Simulation summary

compound; symmetry; case; lab value; method; remark; theoretical band gap [eV]
NbTa3; P4/mmm; on the lattice of NbMo3; -; DFT-PBEsol; -; 0.00
fcc palladium; -; at a pressure of 10 GPa; Pd (Fm-3m) at ambient pressure: band gap 0 eV (a metal, no gap); DFT-PBEsol; -; 0.00
V2ReRu9; R3m; -; -; DFT-r2SCAN; -; 0.00
Cs₂LiAgPo₂; P4̄m2; -; -; DFT-HSE06; -; 1.44
rhombohedral aluminium carbide; -; uniaxially strained by +0.8% along [0001]; unstrained Al4C3 (R-3m): band gap 2.0 eV (approximate value); DFT-PBEsol; -; 1.23
Ba2SmTaO6; R-3; -; -; DFT-HSE06; 4f levels left out; 5.10
BaCu₂Al; R3̄m; -; -; DFT-r2SCAN; -; 0.00
Ti₂Sb; I4/mmm; -; -; DFT-r2SCAN; -; 0.00
beta-sodium azide; -; at a pressure of 3 GPa; -; HSE06@PBE; -; 5.13
Sr₂CoFeO₆; P4₂/mnm; -; -; r²SCAN+U; -; 0.00
NaHg₂; Fd3̄m; -; NaHg2 (hexagonal, P6/mmm): band gap 0 eV (a metal, no gap); DFT-PBEsol; -; 0.00
Ca4Ti3GeO12; P21/c; -; -; DFT-HSE06; -; 4.30
zinc-blende AlAs; F-43m; -3.6% uniaxial strain along [110]; unstrained AlAs (cubic, F-43m): band gap 2.16 eV (indirect); PBEsol+D3; -; 0.97
titanium(IV) sulfide (TiS₂); I4₁/amd; -; TiS2 (1T, P-3m1): band gap 0.17 eV; DFT-r2SCAN; -; 0.00
wurtzite indium(III) nitride; -; -; band gap 0.7 eV (wurtzite, 298 K, approximate); HSE06+D3(BJ); -; 0.76
barium cadmium pyrophosphate (BaCdP₂O₇); P1̄; -; -; DFT-HSE06; -; 5.80
sodium barium orthovanadate (NaBaVO₄); P3m1; -; -; r²SCAN+U; -; 4.13
ordered Ga₀.₇₅Al₀.₂₅P; R3m; -; -; DFT-HSE06; -; 2.26
ordered In₀.₅Ga₀.₅Se; Pm; ultrathin sheet, layer count 2; -; HSE06@PBE; -; 1.81
BaBeSi; P6₃/mmc; -; -; DFT-HSE06; -; 0.00
RbIn₂NbSe₆; P1; -; -; DFT-HSE06; -; 2.01
Na2ThCl6; P-31m; -; -; r²SCAN+rVV10; -; 5.15
2H-aluminum nitride; -; at a pressure of 10 GPa; AlN (P63mc) at ambient pressure: band gap 6.23 eV (300 K); PBE0; -; 6.71
AgAuI2; P3221; -; -; DFT-HSE06; -; 2.95
β-quartz germanium oxide; P6₂22; -; GeO2 (rutile, P42/mnm): band gap 4.6 eV (single crystal, spectroscopic ellipsometry); mBJ; -; 5.99
Si₅O₈Br₄; I4̄; -; -; DFT-r2SCAN; -; 5.75
LuAgZnTe3; R3m; -; -; DFT-HSE06; -; 1.67
Li₃GaAl₂O₆; C2/m; -; -; HSE06@PBE; -; 6.99
SrMgO₂; P4/mmm; -; -; PBE0@PBE; -; 4.18
La₁₂PdGa₃; Im3̄m; -; -; DFT-r2SCAN; -; 0.00
InPS₄; I4̄; at a pressure of 1 GPa; InPS4 (I-4) at ambient pressure: band gap 3.44 eV; HSE06@PBE; -; 3.30
2H-AuAlO₂; P6₃/mmc; -; -; DFT-HSE06; -; 1.88